Computed values

MgZnSe2 in R3m, -1.2% biaxial strain in the (0001) plane
functional: PBEsol on HSE06 bands + spin-orbit coupling
electron mobility averaged over all directions at 300 K: 495.8 cm²/Vs
average electron mobility in the strained plane at 300 K: 510.7 cm²/Vs
electron mobility μ_e normal to the strain plane at 300 K: 465.9 cm²/Vs
μ_p at 300 K (isotropic average): 48.15 cm²/Vs
mean in-plane hole mobility at 300 K (plane of strain): 64.25 cm²/Vs
hole mobility perpendicular to the strained plane at 300 K: 15.95 cm²/Vs

Al2BN2P in Imm2, orthorhombic
functional: PBEsol on HSE06 bands + spin-orbit coupling
electron mobility averaged over all directions at 300 K: 660.0 cm²/Vs
μ_p at 300 K (isotropic average): 166.6 cm²/Vs

chalcopyrite AgInS2 in I-42d, tetragonal, under biaxial strain of -3% in the (001) plane
functional: PBEsol on HSE06 bands + spin-orbit coupling
electron mobility averaged over all directions at 300 K: 530.1 cm²/Vs
average electron mobility in the strained plane at 300 K: 529.6 cm²/Vs
electron mobility μ_e normal to the strain plane at 300 K: 531.0 cm²/Vs
μ_p at 300 K (isotropic average): 25.05 cm²/Vs
mean in-plane hole mobility at 300 K (plane of strain): 24.51 cm²/Vs
hole mobility perpendicular to the strained plane at 300 K: 26.13 cm²/Vs
experiment: AgInS2 (I-42d): electron mobility = 64 cm²/(V s) (single crystal, 4e+15 carriers per cm³, 295 K, Hall mobility, Hall effect)

Ba2CaSb2 in P-3m1, trigonal
functional: PBEsol on HSE06 bands + spin-orbit coupling
electron mobility averaged over all directions at 300 K: 99.35 cm²/Vs
μ_e in the basal plane at 300 K: 104.7 cm²/Vs
μ_e,∥c (300 K): 88.63 cm²/Vs
μ_p at 300 K (isotropic average): 72.82 cm²/Vs
basal-plane hole mobility at 300 K: 32.06 cm²/Vs
mobility of holes in the c direction at 300 K: 154.3 cm²/Vs

CaAg2Se2 in P-3m1, trigonal
functional: PBEsol on HSE06 bands + spin-orbit coupling
electron mobility averaged over all directions at 300 K: 335.3 cm²/Vs
μ_e in the basal plane at 300 K: 311.8 cm²/Vs
μ_e,∥c (300 K): 382.3 cm²/Vs
μ_p at 300 K (isotropic average): 26.89 cm²/Vs
basal-plane hole mobility at 300 K: 24.68 cm²/Vs
mobility of holes in the c direction at 300 K: 31.31 cm²/Vs

SiC in Imm2, orthorhombic
functional: PBEsol on HSE06 bands + spin-orbit coupling
electron mobility averaged over all directions at 300 K: 2011 cm²/Vs
experiment: SiC (α, 6H, P63mc): electron mobility = 400 cm²/(V s) (298 K)

CaMg2N2 in P-3m1, trigonal, uniaxial [0001] strain of -2.25%
functional: PBEsol on HSE06 bands + spin-orbit coupling
electron mobility averaged over all directions at 300 K: 384.4 cm²/Vs
μ_e along the stress axis at 300 K: 442.0 cm²/Vs
mean electron mobility transverse to the applied stress at 300 K: 355.5 cm²/Vs
μ_p at 300 K (isotropic average): 47.65 cm²/Vs
hole mobility along the stress direction at 300 K: 99.80 cm²/Vs
300 K mobility of holes averaged over directions perpendicular to the stress: 21.58 cm²/Vs